Calculated properties

Crystal  Symmetry  Case  Method  Remark  Result  lab value
CuAu-ordered Ga2SbAs  P-4m2  -  GW (G₀W₀@r2SCAN)  -  calculated band gap 0.69 eV  GaAs0.5Sb0.5 (alloy, F-43m): band gap 0.81 eV
CsKPo  No. 129  -  r2SCAN+rVV10  -  V/N 49.1 Å³/atom  -
TaW₇  No. 123  -  PBEsol with spin–orbit coupling  -  electron-phonon coupling parameter λ_ep 0.19; partial λ of the lowest three phonon branches relative to λ_tot 14 %; T_c 0.00 K; T_c^aniso 0.00 K; renormalized Sommerfeld coefficient γ_0(1 + λ_ep) 7.9 mJ/(K² mol of formula units); sum of the spin-up and spin-down DOS at the Fermi energy 0.35 per eV per atom  -
LaFe₅P₃  No. 99  -  r2SCAN+DMFT at 600 K with a fixed double counting  -  magnetic-ion contribution to the states at the poorer edge of the DMFT gap (0 if there is no gap or a wide band sets it) 0.00 %  -
C₁₂H₄I₄O₂S₄  No. 2  -  MACE-MPA-0+D3(BJ) (machine-learned potential)  doubtful: it relaxed to a cell whose proportions differ from the given one's by over 8%  V/N 17.4 Å³/atom  volume 17.76 Å³/atom (300 K, diffraction)
La₈AgGa₂  No. 2  -  HSE06 hybrid DFT  -  density of states within about 0.4 eV of the Fermi energy 0.808 states/eV per atom  -
FeP2O7  P-1  -  r2SCAN+U  -  principal EFG component V_zz at the Fe site -6.70 ×10²¹ V/m²; quadrupole asymmetry parameter for iron 0.55  -
Ba₃Ge₂B₆O₁₆  No. 2  -  r2SCAN meta-GGA  -  electronic contribution to the dielectric constant from r2SCAN 2.99  -
SrMgNi₄  No. 216  -  r2SCAN meta-GGA  -  V/N 14.8 Å³/atom  -
NiBi2 on O-terminated diamond(001)  -  -  r2SCAN with HSE06 band edges  this method failed its lab check  electron injection barrier 3.07 eV; hole injection barrier 2.23 eV  -
K₈Br₅Cl₃  No. 166  -  r2SCAN+rVV10  -  mean Bader basin volume V_Bader of K 21.7 Å^3; mean Bader basin volume V_Bader of Br 46.9 Å^3; mean Bader basin volume V_Bader of Cl 40.8 Å^3  -
wurtzite cadmium telluride  -  mobile electrons  r2SCAN with spin–orbit coupling  -  highest power factor normalised by the relaxation time at room temperature 1.2 ×10¹⁰ W/(m K² s); highest power factor normalised by the relaxation time at 600 K 3.2 ×10¹⁰ W/(m K² s); highest power factor normalised by the relaxation time at 900 K 5.9 ×10¹⁰ W/(m K² s)  -